Simulation summary

β-Sn2P2O7 (P-1, No. 2); r2SCAN shifted to the HSE06 gap; RI at 589 nm (36° from the c axis) 1.86; refractive index at 589 nm in a direction 17° from the b axis 1.88; RI at 589 nm (54° from the c axis) 1.92
Zr2(AsO4)2(SO4) (Cc, No. 9); r2SCAN (remark: signs depend on the cell's orientation); ionic contribution to the Pockels coefficient r11 0.71 pm/V; ionic contribution to the Pockels coefficient r31 0.67 pm/V; ionic contribution to the Pockels coefficient r53 0.65 pm/V; ionic contribution to the Pockels coefficient r13 -0.80 pm/V; ionic contribution to the Pockels coefficient r62 0.56 pm/V; ionic contribution to the Pockels coefficient r42 0.49 pm/V
PmPt2B2C (P4/mmm); r2SCAN with the coupling to phonons; electronic specific heat coefficient γ calculated with r2SCAN 8.61 mJ/(mol K²)
Ga2SeTe2 (Cc, No. 9), (010) in-plane biaxial strain of -0.5%; HSE06; computed bandgap energy 1.99 eV; vs experimental value: unstrained Ga2SeTe2 (defect zincblende, vacancies without long-range order, F-43m): band gap 1.27 eV (optical transmission and reflectance)
ordered Hf0.5Zr1.5Si (Fmm2, No. 42); r2SCAN; CIE 1976 lightness 76; CIELAB a* 2; color parameter b* 1; CIE 1976 a,b chroma 2
CsNdTe2 (R-3m, No. 166), electrons in the conduction band; r2SCAN with spin–orbit coupling; Seebeck coefficient α for a doping density of 1e+18/cm³ at 900 K -667 uV/K; Seebeck coefficient α for a doping density of 1e+19/cm³ at 900 K -471 uV/K; Seebeck coefficient α for a doping density of 1e+20/cm³ at 900 K -277 uV/K; Seebeck coefficient α for a doping density of 1e+21/cm³ at 900 K -110 uV/K
PbOsBr6 (C2/c); r2SCAN+rVV10; average Pb Bader charge 1.23 e; average Os Bader charge 1.11 e; average Br Bader charge -0.39 e
orthorhombic LaScO3; r2SCAN; distance between the nearest scandium and oxygen atoms 2.10 Å; distance between the nearest lanthanum and oxygen atoms 2.39 Å
SrCaCuGa (R3m, No. 160); PBEsol; wavenumber of the lowest-lying optical phonon at the Brillouin zone centre (negative if imaginary) 86.62 1/cm; phonon-limited basal-plane resistivity at 300 K 32.49 μΩ·cm; 300 K lattice-scattering resistivity along c 41.25 μΩ·cm; total EPC strength λ 0.373; 300 K electron mean free path 5.929 nm
a-Al2HfO5, interstitial Cl atom, mean value for the sites sampled; HSE06 (remark: this method missed its lab check; a learned potential made the glass; only 1 of 6 sites gave a value); -1 → 0 charge transition level above the valence band top, atoms fixed in the relaxed structure of charge state -1 0.23 eV; energy separation from the vertical -1 → 0 level up to the conduction band edge 5.51 eV
Sb6Te13 (R-3m, No. 166), element: Te; r2SCAN, initial state alone; average tellurium 3d5/2 XPS binding energy (initial-state estimate) 572.22 eV; range of initial-state Te 3d5/2 binding energies across sites 1.69 eV
Ba2In2O5 (C2/c, No. 15); r2SCAN; bandgap pressure coefficient αP 24.1 meV/GPa; computed bandgap volume deformation potential αV -2.49 eV; computed hydrostatic deformation potential of the lowest direct gap (dE/d ln V) -2.49 eV; inverse volume compressibility 104 GPa
SrEuCu2S2F2 (P4mm, No. 99); r2SCAN; magnitude of e²qQ/h at the Eu site 4.61 MHz; Eu NQR frequency ν_NQR (highest line) 1.38 MHz; principal EFG component Vzz at the Cu site 0.31 ×10²¹ V/m²; copper electric field gradient (EFG) asymmetry parameter 0.51; magnitude of e²qQ/h at the Cu site 1.66 MHz; Cu NQR frequency ν_NQR (highest line) 0.866 MHz
Nb4Rh5In (P4/mmm, No. 123); r2SCAN; CIE 1976 lightness 83; CIELAB a* -1; color parameter b* 4; CIE 1976 a,b chroma 4
ordered Cd0.25Zn0.75Te (P-43m, No. 215), Sb dopant on a Te site; the study of a defect (r2SCAN+rVV10, along one configuration coordinate); Huang–Rhys parameter S of the defect center 13.6; room-temperature linewidth of the acceptor emission band 0.27 eV
RbSbBrF3 (P-1, No. 2), (02-1) surface; r2SCAN+rVV10; γ_surf 0.26 J/m²